r²SCAN gives the (10-11) surface of Ca1 O3 Zr1 (R-3c) (CaO termination above O, from the bulk band edges) a CBM depth below vacuum of 1.82 eV.
r²SCAN gives Sc3Zr2Ni2 (C2/m) a formation energy of -0.26 eV/atom.
r²SCAN predicts that Mn2 Nb1 Ti1 (Fm-3m) has a colour parameter L* of 81, a CIELAB a* (+ red, − green) of -2, a b* of -2 and a chroma C* of 3.
r²SCAN gives Gd2 H4 S1 (R-3m) a net magnetization of 0.00 μB per atom.
r²SCAN predicts that Al3 Au5 La2 (Ibam) has a hyperbolic bandwidth of 0.00 eV and a mean interband ε″ (800–2500 nm) of 48.
r²SCAN predicts that Au1 Rh2 Se4 (Fd-3m) has an Im ε_inter at ħω = 0.5 eV of 34, an Im ε_inter at ħω = 0.75 eV of 10, an Im ε_inter at ħω = 1 eV of 7.6, an Im ε_inter at ħω = 1.25 eV of 12, an Im ε_inter at ħω = 1.5 eV of 18 and an Im ε_inter at ħω = 2 eV of 14.
GGA-PBEsol predicts that zinc-blende FeN (F-43m) has a formation energy of -0.28 eV/atom.
r²SCAN predicts that C1 Ge2 Si2 (Imm2) (under biaxial strain of -2.4% in the (100) plane) has a cell volume per atom of 16.4 Å³ per atom.
r2SCAN+rVV10 gives the monoclinic MoO2 (010)/monoclinic Ga2O3 (100) interface (remark: this method failed a lab check: work of separation) an ideal work of separation of 0.31 J m⁻².
r2SCAN+rVV10 gives Rb(NH3)2Se (C2/c) a mean Rb Bader volume of 29.0 Å^3, a mean N Bader volume of 19.5 Å^3, a mean H Bader volume of 4.3 Å^3 and a mean Se Bader volume of 36.7 Å^3.
MACE-MPA-0 (machine-learned potential) predicts that Mn2 N1 (P6_3/mmc) (under biaxial strain of +2.4% in the (0001) plane) has a cell volume per atom of 9.6 Å³ per atom.
HSE gives the (111) surface of PbFCl-type NdSeF (Nd termination above Se, from the bulk band edges) (remark: 4f levels left out) an E_vac − E_VBM of 4.74 eV.
r2SCAN+U+rVV10 gives Cr3 I7 Se1 (P3m1) a Cr-projected spin moment magnitude from a calculation with spin-orbit coupling of 3.12 Bohr magnetons, a Se-projected spin moment magnitude from a calculation with spin-orbit coupling of 0.26 Bohr magnetons and a net spin magnetic moment including spin–orbit interaction of 9.05 μB per formula unit.
r²SCAN predicts that marcasite FeS2 has a cell volume per atom of 13.5 Å³ per atom. As measured, FeS2 (Pnnm) has a volume of 13.61 Å³/atom (diffraction).
r²SCAN predicts that the (111) surface of L21 Co2ZnGe (half a layer of Zn termination above Co) has a γ_surf of 1.90 J m⁻².
r2SCAN+U gives Mo1 O7 P2 (C2) a principal component of the electric field gradient at the molybdenum site of -15.6 ×10²¹ V/m², an asymmetry parameter η of the Mo EFG tensor of 0.21, an unsigned quadrupole coupling constant (QCC) of Mo of 8.32 MHz, a highest NQR transition frequency for Mo of 2.47 MHz, a principal component of the electric field gradient at the phosphorus site of 4.56 ×10²¹ V/m² and an asymmetry parameter η of the P EFG tensor of 0.46.